{"compound": "GeSnO4", "space_group": "Cmmm", "method": "r²SCAN", "lowest optical phonon at the zone centre (negative if imaginary) [cm⁻¹]": 133.1, "mean linear thermal expansion coefficient at 300 K [10⁻⁶/K]": 4.068, "mean Grüneisen parameter at 300 K": 0.998, "heat capacity at constant pressure at 300 K [J/(mol K)]": 107.28, "entropy at 298.15 K [J/(mol K)]": 95.22}
{"compound": "orthorhombic ordered Mg0.75Hg0.25O", "space_group": "Cmmm", "method": "PBEsol", "lowest optical phonon at the zone centre (negative if imaginary) [cm⁻¹]": 98.44, "mean linear thermal expansion coefficient at 300 K [10⁻⁶/K]": 13.62, "mean Grüneisen parameter at 300 K": 1.921, "heat capacity at constant pressure at 300 K [J/(mol K)]": 42.24, "entropy at 298.15 K [J/(mol K)]": 42.78}
{"compound": "rhombohedral Cu", "space_group": "R-3m", "method": "r²SCAN", "lowest optical phonon at the zone centre (negative if imaginary) [cm⁻¹]": 101.2, "mean linear thermal expansion coefficient at 300 K [10⁻⁶/K]": 14.42, "mean Grüneisen parameter at 300 K": 2.051, "heat capacity at constant pressure at 300 K [J/(mol K)]": 24.31, "entropy at 298.15 K [J/(mol K)]": 31.74, "experiment": "Cu (Fm-3m): linear thermal expansion coefficient 17 10⁻⁶/K (annealed), Grüneisen parameter 1.9 (from expansion, compressibility and specific heat), heat capacity 24.5 J/(mol K) (300 K), standard entropy 33.2 J/(mol K) (298.15 K, evaluated compilation)"}
{"compound": "tetragonal CdO", "space_group": "P4_2/mnm", "method": "PBEsol", "lowest optical phonon at the zone centre (negative if imaginary) [cm⁻¹]": 24.47, "mean Grüneisen parameter at 300 K": 0.008, "heat capacity at constant pressure at 300 K [J/(mol K)]": 42.66, "entropy at 298.15 K [J/(mol K)]": 59.38, "experiment": "CdO (NaCl type, Fm-3m): heat capacity 43.639 J/(mol K) (298.15 K); CdO (rock-salt): standard entropy 54.8 J/(mol K) (298 K)"}
{"compound": "cubic CoGaGe", "space_group": "F-43m", "method": "PET-OMAD-S (machine-learned potential)", "lowest optical phonon at the zone centre (negative if imaginary) [cm⁻¹]": 187.2, "mean linear thermal expansion coefficient at 300 K [10⁻⁶/K]": 13.97, "mean Grüneisen parameter at 300 K": 2.060, "heat capacity at constant pressure at 300 K [J/(mol K)]": 72.42, "entropy at 298.15 K [J/(mol K)]": 99.15}
{"compound": "magnesite (MgCO3)", "system": "pressurized to 15 GPa", "method": "PET-OMAD-S (machine-learned potential)", "lowest optical phonon at the zone centre (negative if imaginary) [cm⁻¹]": 223.9, "mean linear thermal expansion coefficient at 300 K [10⁻⁶/K]": 4.973, "mean Grüneisen parameter at 300 K": 0.917, "heat capacity at constant pressure at 300 K [J/(mol K)]": 71.30, "entropy at 298.15 K [J/(mol K)]": 56.00, "experiment": "MgCO3 (R-3c) at ambient pressure: Grüneisen parameter 1.35 (single crystal, 298 K, thermodynamic, with Hill average bulk modulus), heat capacity 75.5 J/(mol K) (298.15 K, evaluated table of thermochemical data), standard entropy 65.7 J/(mol K) (298 K); MgCO3 (calcite type, R-3c) at ambient pressure: linear thermal expansion coefficient 11 10⁻⁶/K (mean, one-third of volume expansion)"}
{"compound": "marcasite FeS2", "system": "pressurized to 2 GPa", "method": "PBEsol", "lowest optical phonon at the zone centre (negative if imaginary) [cm⁻¹]": 211.0, "mean linear thermal expansion coefficient at 300 K [10⁻⁶/K]": 6.722, "mean Grüneisen parameter at 300 K": 1.432, "heat capacity at constant pressure at 300 K [J/(mol K)]": 60.42, "entropy at 298.15 K [J/(mol K)]": 49.62, "experiment": "FeS2 (Pa-3) at ambient pressure: linear thermal expansion coefficient 9.25 10⁻⁶/K (283 to 338 K, precision X-ray powder diffraction); FeS2 (marcasite, Pnnm) at ambient pressure: heat capacity 62 J/(mol K), standard entropy 53.9 J/(mol K) (298.15 K); FeS2 (pyrite, Pa-3) at ambient pressure: Grüneisen parameter 1.47"}
{"compound": "tetragonal TaPd", "space_group": "P4/mmm", "method": "r²SCAN", "lowest optical phonon at the zone centre (negative if imaginary) [cm⁻¹]": 126.2, "mean linear thermal expansion coefficient at 300 K [10⁻⁶/K]": 8.363, "thermal expansion coefficient across the c axis at 300 K [10⁻⁶/K]": 8.769, "thermal expansion coefficient along the c axis at 300 K [10⁻⁶/K]": 7.553, "mean Grüneisen parameter at 300 K": 2.219, "heat capacity at constant pressure at 300 K [J/(mol K)]": 49.76}
{"compound": "α-SnS", "space_group": "Pnma", "method": "PBEsol", "remark": "doubtful: it relaxed to a cell whose proportions differ from the given one's by over 8%", "lowest optical phonon at the zone centre (negative if imaginary) [cm⁻¹]": 39.49, "mean linear thermal expansion coefficient at 300 K [10⁻⁶/K]": 14.18, "mean Grüneisen parameter at 300 K": 0.903, "heat capacity at constant pressure at 300 K [J/(mol K)]": 48.08, "entropy at 298.15 K [J/(mol K)]": 77.98, "experiment": "linear thermal expansion coefficient 14.1 10⁻⁶/K (α, 300 K, average over axes), heat capacity 49.25 J/(mol K) (298 K), standard entropy 77 J/(mol K) (B29, 298.15 K)"}
{"compound": "orthorhombic Sc2YN3", "space_group": "Immm", "method": "PET-OMAD-S (machine-learned potential)", "lowest optical phonon at the zone centre (negative if imaginary) [cm⁻¹]": 187.4, "mean linear thermal expansion coefficient at 300 K [10⁻⁶/K]": 9.261, "mean Grüneisen parameter at 300 K": 1.942, "heat capacity at constant pressure at 300 K [J/(mol K)]": 120.12, "entropy at 298.15 K [J/(mol K)]": 107.58}
{"compound": "orthorhombic Mg4Al", "space_group": "Immm", "method": "PBEsol", "lowest optical phonon at the zone centre (negative if imaginary) [cm⁻¹]": 95.56, "mean linear thermal expansion coefficient at 300 K [10⁻⁶/K]": 22.92, "mean Grüneisen parameter at 300 K": 1.625, "heat capacity at constant pressure at 300 K [J/(mol K)]": 122.15, "entropy at 298.15 K [J/(mol K)]": 155.10}
{"compound": "cotunnite (PbCl2)", "space_group": "Pnma", "system": "pressurized to 2 GPa", "method": "PBEsol", "lowest optical phonon at the zone centre (negative if imaginary) [cm⁻¹]": 26.45, "mean linear thermal expansion coefficient at 300 K [10⁻⁶/K]": 19.77, "mean Grüneisen parameter at 300 K": 1.508, "heat capacity at constant pressure at 300 K [J/(mol K)]": 74.16, "entropy at 298.15 K [J/(mol K)]": 127.71, "experiment": "PbCl2 (C23, Pnma) at ambient pressure: heat capacity 77.1 J/(mol K) (298.15 K); PbCl2 (Pnma) at ambient pressure: linear thermal expansion coefficient 31 10⁻⁶/K (293 to 393 K); PbCl2 (orthorhombic, Pnma) at ambient pressure: standard entropy 136 J/(mol K)"}
{"compound": "trigonal Cd2SnS3", "space_group": "P-3m1", "method": "PBEsol", "lowest optical phonon at the zone centre (negative if imaginary) [cm⁻¹]": 67.38, "mean linear thermal expansion coefficient at 300 K [10⁻⁶/K]": 19.41, "thermal expansion coefficient across the c axis at 300 K [10⁻⁶/K]": 15.64, "thermal expansion coefficient along the c axis at 300 K [10⁻⁶/K]": 26.95, "mean Grüneisen parameter at 300 K": 2.283, "heat capacity at constant pressure at 300 K [J/(mol K)]": 149.28}
{"compound": "Pd2SSe", "space_group": "P-4m2", "method": "PET-OMAD-S (machine-learned potential)", "lowest optical phonon at the zone centre (negative if imaginary) [cm⁻¹]": 107.1, "mean linear thermal expansion coefficient at 300 K [10⁻⁶/K]": 6.056, "mean Grüneisen parameter at 300 K": 0.742, "heat capacity at constant pressure at 300 K [J/(mol K)]": 91.48, "entropy at 298.15 K [J/(mol K)]": 129.20}
{"compound": "cubic Nb2VMo", "space_group": "F-43m", "method": "r²SCAN", "lowest optical phonon at the zone centre (negative if imaginary) [cm⁻¹]": 193.9, "mean linear thermal expansion coefficient at 300 K [10⁻⁶/K]": 7.285, "mean Grüneisen parameter at 300 K": 1.764, "heat capacity at constant pressure at 300 K [J/(mol K)]": 97.76, "entropy at 298.15 K [J/(mol K)]": 125.96}
{"compound": "orthorhombic Mg3SnSe4", "space_group": "Cmmm", "method": "r²SCAN", "lowest optical phonon at the zone centre (negative if imaginary) [cm⁻¹]": 65.19, "mean linear thermal expansion coefficient at 300 K [10⁻⁶/K]": 19.71, "mean Grüneisen parameter at 300 K": 2.089, "heat capacity at constant pressure at 300 K [J/(mol K)]": 198.40, "entropy at 298.15 K [J/(mol K)]": 297.92}
{"compound": "cubic TiRuIrIn", "space_group": "F-43m", "method": "PBEsol", "lowest optical phonon at the zone centre (negative if imaginary) [cm⁻¹]": 179.5, "mean linear thermal expansion coefficient at 300 K [10⁻⁶/K]": 7.437, "mean Grüneisen parameter at 300 K": 1.982, "heat capacity at constant pressure at 300 K [J/(mol K)]": 95.12, "entropy at 298.15 K [J/(mol K)]": 126.40}
{"compound": "CdPbP2", "space_group": "I-42d", "method": "PBEsol", "lowest optical phonon at the zone centre (negative if imaginary) [cm⁻¹]": 47.31, "mean linear thermal expansion coefficient at 300 K [10⁻⁶/K]": 4.775, "mean Grüneisen parameter at 300 K": 0.565, "heat capacity at constant pressure at 300 K [J/(mol K)]": 92.36, "entropy at 298.15 K [J/(mol K)]": 146.56}
{"compound": "cubic HfNH", "space_group": "F-43m", "method": "PBEsol", "lowest optical phonon at the zone centre (negative if imaginary) [cm⁻¹]": 392.8, "mean linear thermal expansion coefficient at 300 K [10⁻⁶/K]": 5.452, "mean Grüneisen parameter at 300 K": 1.531, "heat capacity at constant pressure at 300 K [J/(mol K)]": 42.33, "entropy at 298.15 K [J/(mol K)]": 45.81}
{"compound": "rhombohedral HfSH2", "space_group": "R3m", "method": "PBEsol", "lowest optical phonon at the zone centre (negative if imaginary) [cm⁻¹]": 251.1, "mean linear thermal expansion coefficient at 300 K [10⁻⁶/K]": 6.103, "thermal expansion coefficient across the c axis at 300 K [10⁻⁶/K]": 5.927, "thermal expansion coefficient along the c axis at 300 K [10⁻⁶/K]": 6.455, "mean Grüneisen parameter at 300 K": 1.147, "heat capacity at constant pressure at 300 K [J/(mol K)]": 54.00}
{"compound": "monoclinic HfO2", "space_group": "P21/c", "system": "at 6 GPa", "method": "PBEsol", "lowest optical phonon at the zone centre (negative if imaginary) [cm⁻¹]": 137.0, "mean linear thermal expansion coefficient at 300 K [10⁻⁶/K]": 4.765, "mean Grüneisen parameter at 300 K": 0.870, "heat capacity at constant pressure at 300 K [J/(mol K)]": 55.62, "entropy at 298.15 K [J/(mol K)]": 53.07, "experiment": "HfO2 (P21/c) at ambient pressure: heat capacity 60.3 J/(mol K) (298.15 K, evaluated compilation); HfO2 (monoclinic, P21/c) at ambient pressure: linear thermal expansion coefficient 6.5 10⁻⁶/K (273 to 673 K), standard entropy 59.4 J/(mol K) (298 K)"}
{"compound": "orthorhombic Hf3TiCN3", "space_group": "Pmmm", "method": "PBEsol", "lowest optical phonon at the zone centre (negative if imaginary) [cm⁻¹]": 124.4, "mean linear thermal expansion coefficient at 300 K [10⁻⁶/K]": 6.429, "mean Grüneisen parameter at 300 K": 1.853, "heat capacity at constant pressure at 300 K [J/(mol K)]": 157.04, "entropy at 298.15 K [J/(mol K)]": 160.88}
{"compound": "trigonal ordered AlAs0.25P0.75", "space_group": "P3m1", "method": "PET-OMAD-S (machine-learned potential)", "lowest optical phonon at the zone centre (negative if imaginary) [cm⁻¹]": 63.70, "mean linear thermal expansion coefficient at 300 K [10⁻⁶/K]": 2.449, "thermal expansion coefficient across the c axis at 300 K [10⁻⁶/K]": 1.974, "thermal expansion coefficient along the c axis at 300 K [10⁻⁶/K]": 3.401, "mean Grüneisen parameter at 300 K": 0.352, "heat capacity at constant pressure at 300 K [J/(mol K)]": 42.28}
{"compound": "A15 V3Pd", "space_group": "Pm-3n", "method": "PET-OMAD-S (machine-learned potential)", "lowest optical phonon at the zone centre (negative if imaginary) [cm⁻¹]": 130.2, "mean linear thermal expansion coefficient at 300 K [10⁻⁶/K]": 7.722, "mean Grüneisen parameter at 300 K": 1.677, "heat capacity at constant pressure at 300 K [J/(mol K)]": 93.48, "entropy at 298.15 K [J/(mol K)]": 113.28}
{"compound": "cubic ordered Mg0.5Cd0.5Cu", "space_group": "Fm-3m", "method": "PBEsol", "lowest optical phonon at the zone centre (negative if imaginary) [cm⁻¹]": 113.3, "mean linear thermal expansion coefficient at 300 K [10⁻⁶/K]": 20.40, "mean Grüneisen parameter at 300 K": 2.192, "heat capacity at constant pressure at 300 K [J/(mol K)]": 49.72, "entropy at 298.15 K [J/(mol K)]": 75.60}
{"compound": "cubic SnS2", "space_group": "Fd-3m", "method": "PBEsol", "lowest optical phonon at the zone centre (negative if imaginary) [cm⁻¹]": 56.53, "mean linear thermal expansion coefficient at 300 K [10⁻⁶/K]": 8.950, "mean Grüneisen parameter at 300 K": 0.679, "heat capacity at constant pressure at 300 K [J/(mol K)]": 68.73, "entropy at 298.15 K [J/(mol K)]": 89.58, "experiment": "SnS2 (P-3m1): heat capacity 70.1 J/(mol K) (298.15 K); SnS2 (hexagonal, P-3m1): standard entropy 87.4 J/(mol K) (298.15 K)"}
{"compound": "rhombohedral K2TaNbO6", "space_group": "R3m", "method": "PBEsol", "lowest optical phonon at the zone centre (negative if imaginary) [cm⁻¹]": 115.7, "mean linear thermal expansion coefficient at 300 K [10⁻⁶/K]": 2.047, "mean Grüneisen parameter at 300 K": 0.369, "heat capacity at constant pressure at 300 K [J/(mol K)]": 201.7, "entropy at 298.15 K [J/(mol K)]": 212.4}
{"compound": "Heusler ZrCu2In", "system": "pressurized to 4 GPa", "method": "PBEsol", "lowest optical phonon at the zone centre (negative if imaginary) [cm⁻¹]": 145.1, "mean linear thermal expansion coefficient at 300 K [10⁻⁶/K]": 10.57, "mean Grüneisen parameter at 300 K": 1.862, "heat capacity at constant pressure at 300 K [J/(mol K)]": 97.96, "entropy at 298.15 K [J/(mol K)]": 144.40}
{"compound": "pyrite-type MgSe2", "method": "LDA", "lowest optical phonon at the zone centre (negative if imaginary) [cm⁻¹]": 71.48, "mean linear thermal expansion coefficient at 300 K [10⁻⁶/K]": 11.59, "mean Grüneisen parameter at 300 K": 1.148, "heat capacity at constant pressure at 300 K [J/(mol K)]": 70.74, "entropy at 298.15 K [J/(mol K)]": 100.32}
{"compound": "elpasolite Cs2KAlF6", "method": "PBEsol", "lowest optical phonon at the zone centre (negative if imaginary) [cm⁻¹]": 68.36, "mean linear thermal expansion coefficient at 300 K [10⁻⁶/K]": 27.13, "mean Grüneisen parameter at 300 K": 1.591, "heat capacity at constant pressure at 300 K [J/(mol K)]": 226.3, "entropy at 298.15 K [J/(mol K)]": 308.7}
{"compound": "tetragonal Sc2InYN4", "space_group": "P4mm", "method": "PBEsol", "lowest optical phonon at the zone centre (negative if imaginary) [cm⁻¹]": 107.1, "mean linear thermal expansion coefficient at 300 K [10⁻⁶/K]": 8.770, "thermal expansion coefficient across the c axis at 300 K [10⁻⁶/K]": 11.69, "thermal expansion coefficient along the c axis at 300 K [10⁻⁶/K]": 2.922, "mean Grüneisen parameter at 300 K": 1.769, "heat capacity at constant pressure at 300 K [J/(mol K)]": 162.88}
{"compound": "tetragonal Sc2AsSe", "space_group": "P4/mmm", "method": "PBEsol", "lowest optical phonon at the zone centre (negative if imaginary) [cm⁻¹]": 95.29, "mean linear thermal expansion coefficient at 300 K [10⁻⁶/K]": 11.82, "thermal expansion coefficient across the c axis at 300 K [10⁻⁶/K]": 12.04, "thermal expansion coefficient along the c axis at 300 K [10⁻⁶/K]": 11.39, "mean Grüneisen parameter at 300 K": 1.665, "heat capacity at constant pressure at 300 K [J/(mol K)]": 96.08}